tetragonal lithium uranium oxide Li₃UO₄ in #139 / DFT-r2SCAN / maximum local magnetic moment: 0.83 Bohr magnetons / μ0M: 0.00 T / magnetic energy difference ΔE = E_other − EFM (lowest-energy other order): -5 meV per magnetic atom
tetragonal lithium tetrafluoroaurate (LiAuF₄) in #124 / DFT-r2SCAN / enthalpy of formation: -1.80 eV/atom
NiAl in P213 / PET-OMat-S (machine-learned potential) / volume: 12.3 Å3/atom; vs lab value: NiAl (Pm-3m): volume 11.96 Å³/atom (diffraction)
alpha-scandium / DFT-PBEsol / D(E) averaged from about 0.2 eV below to about 0.2 eV above EF: 1.937 states/eV per atom / Fermi velocity averaged over the Fermi surface: 2.360 10⁵ m/s / G_VRH: 34.40 GPa / aggregate Young's modulus Y (VRH): 85.98 GPa / single-crystal elastic constant C11: 106.8 GPa / single-crystal elastic constant C12: 39.11 GPa; vs lab value: shear modulus 29.1 GPa (CRC handbook value), Young's modulus 75.2 GPa (298 K), C11 95 GPa, C12 39.7 GPa (295 K, measured values compiled by Hearmon)
orthorhombic sodium manganese telluride Na₂MnTe₂ in #72, transition: Néel / r²SCAN+rVV10 fit to orders / Weiss temperature θ from a fit to spin-configuration energies: -832 K
Ti₂CCl₂ MXene / r²SCAN+rVV10 / G-modulus: 40 GPa / elastic modulus: 100 GPa
cubic Re-Al compound ReAl in #221 / DFT-r2SCAN / bulk modulus B0: 237 GPa
orthorhombic uranium vanadium sulfide UVS₃ in #62 / DFT-r2SCAN / maximum local magnetic moment: 2.16 Bohr magnetons / μ0M: 0.59 T